Crystal	Space group	Case	Theory	Remark	Result	experiment
Zr2VMo3	R-3m, No. 166	-	DFT-r2SCAN	-	zirconium electric field gradient (V_zz) -0.13 ×10²¹ V/m²; Zr-site field-gradient asymmetry parameter 0.00; magnitude of the Zr quadrupole coupling constant 0.553 MHz; maximum zirconium nuclear quadrupole resonance (NQR) frequency 0.166 MHz; vanadium electric field gradient (V_zz) -1.71 ×10²¹ V/m²; V-site field-gradient asymmetry parameter 0.00	-
La2Au6In	P-3m1, No. 164	-	DFT-r2SCAN	-	closest Au–In contact distance 2.77 Å; closest La–Au contact distance 3.23 Å	-
Ca2MgPAs	Cmc21, No. 36	-	DFT-PBEsol	-	directionally averaged hole effective mass (harmonic mean) 1.451 m_e; arithmetic mean of the Voigt and Reuss shear moduli 31.90 GPa; Young's modulus E in the Hill approximation 78.92 GPa; VRH Poisson's ratio 0.237; longitudinal sound speed in the polycrystalline material 5.632 km s⁻¹	-
Ti3ON	C2/m, No. 12	-	DFT-r2SCAN	-	G 81 GPa; Young's modulus (Y) 215 GPa	-
C24H16Mo3N4O9	C2, No. 5	-	r2SCAN+rVV10 shifted to the HSE06 gap	-	threshold energy for direct absorption of 1 per micrometer 3.37 eV; computed onset energy in excess of the band gap E_g 0.04 eV; threshold energy for direct absorption of 10 per micrometer 3.89 eV; coefficient of direct absorption for 589 nm light 0.00 per μm; ideal solar conversion efficiency of a 0.5 micron thick PV cell without phonon-assisted absorption 1.8 %	-
WGe2	I4/mmm, No. 139	Ga at infinite dilution	DFT-r2SCAN	it replaces Ge; with a chemical potential of 0.0 eV for the replaced atom	solution energy relative to the elemental solute -0.37 eV	-
SrSeO3	P21/c	S on O's site, site 4e at 0.35 -0.06 0.77, in the growth that favours it most	r2SCAN+rVV10 with HSE06 band edges	further charges may be stable	formation energy in the +2 charge state with the Fermi level at the valence band maximum 2.16 eV; formation energy in the +1 charge state with the Fermi level at the valence band maximum 2.31 eV; formation energy in the 0 charge state with the Fermi level at the valence band maximum 3.33 eV	-
Fe5SiB2(001) surface	I4/mcm, No. 140	terminated by half a plane of Si over 2 Fe	DFT-r2SCAN	-	specific surface energy 2.30 J m-2	-
Ni2PdZn3	P4/mmm, No. 123	-	DFT-r2SCAN	-	n(Ni 3d) per atom summed over filled states 9.1; E_F-referenced center of mass of the occupied Ni 3d partial DOS -1.84 eV; n(Pd 4d) per atom summed over filled states 9.6; E_F-referenced center of mass of the occupied Pd 4d partial DOS -3.31 eV; n(Zn 3d) per atom summed over filled states 10; E_F-referenced center of mass of the occupied Zn 3d partial DOS -7.46 eV	-
CsK2Sb(0001) surface	P-3m1, No. 164	-	HSE06, as a correction to r2SCAN+rVV10	-	surface ionization energy I from DFT-HSE06 2.00 eV; depth of the HSE06 conduction band edge below the vacuum level at the most stable surface 0.94 eV	CsK2Sb (Fm-3m): surface ionisation energy = 1.9 eV (film, photoemission threshold); CsK2Sb (cubic, Fm-3m): surface electron affinity = 1.1 eV (p-type)
Ti6Ga2C	P4/mmm, No. 123	-2% uniaxial deformation along [001]	PET-MAD-S 1.6 (machine-learned potential)	-	wavenumber of the lowest-lying optical phonon at the Brillouin zone centre (negative if imaginary) 131.3 cm^-1	-
ordered PtTe0.5Se1.5	C2/m, No. 12	n-type conduction	HSE06 + spin-orbit coupling	-	thermopower at 900 K for a doping level of 1e+18 cm⁻³ -115 μV K⁻¹; thermopower at 900 K for a doping level of 1e+19 cm⁻³ -155 μV K⁻¹; thermopower at 900 K for a doping level of 1e+20 cm⁻³ -243 μV K⁻¹; thermopower at 900 K for a doping level of 1e+21 cm⁻³ -110 μV K⁻¹	-
C5H10N2S5	P-1, No. 2	-	r2SCAN+rVV10	-	ΔE(VB1–VB2) 0.00 eV	-
La4CuP4O	Cm, No. 8	-	r2SCAN+rVV10	-	density 5.39 g/cc; formation energy with respect to competing phases 52 meV per atom; cohesive energy 5.66 eV atom⁻¹	-
CaCrO2	P4/mmm, No. 123	-	DFT-r2SCAN	not the ground state	cell volume per atom 12.2 Å³ per atom	-
Na2LiNb3O6	Cm, No. 8	-	MACE-MPA-0 (machine-learned potential)	-	E_f -2.24 eV atom⁻¹	-
MnRhGa	P3m1, No. 156	-	DFT-r2SCAN	-	cell volume per atom 13.8 Å³ per atom	-
Rb2ZnCl4(001) [Pnma]/SiGe(110) [F-43m] interface	-	-	r2SCAN+rVV10 with HSE06 band edges	-	band offset VBM(Rb2ZnCl4) − VBM(SiGe) -4.20 eV; band offset CBM(Rb2ZnCl4) − CBM(SiGe) 0.758 eV	-
CaBi2O4	C2/m, No. 12	Ca on the Bi site, at the chemical potential limit most favorable to the defect	r2SCAN with HSE06 band edges	-	formation energy in the -1 charge state with the Fermi level at the valence band maximum 2.30 eV	-
Sc10Ga3Te3	P-62m, No. 189	-	r2SCAN+rVV10	-	density 5.04 g/cc; formation energy with respect to competing phases 19 meV per atom; cohesive energy 4.51 eV atom⁻¹; density of states at the Fermi energy 0.57 per eV per atom	-
Ti5NbC5	C2/m, No. 12	-	DFT-r2SCAN	-	spectral reflectance R(λ) at 450 nm 44 %; spectral reflectance R(λ) at 550 nm 45 %; spectral reflectance R(λ) at 633 nm 50 %; spectral reflectance R(λ) at 650 nm 51 %	-
amorphous Ge34Sb16Te42Se8	-	-	r2SCAN+D3	a learned potential made the glass	E_form 0.012 eV atom⁻¹	-
HfI4	C2/c, No. 15	Ho dopant on a Hf site, at the chemical potential limit most favorable to the defect	r2SCAN+rVV10 with HSE06 band edges	further charges may be stable	formation energy in the +1 charge state with the Fermi level at the valence band maximum 1.88 eV; formation energy in the 0 charge state with the Fermi level at the valence band maximum 1.56 eV; formation energy in the -1 charge state with the Fermi level at the valence band maximum 2.69 eV	-
TiIrPdCu	F-43m, No. 216	-	DFT-r2SCAN	-	E_f -0.53 eV atom⁻¹	-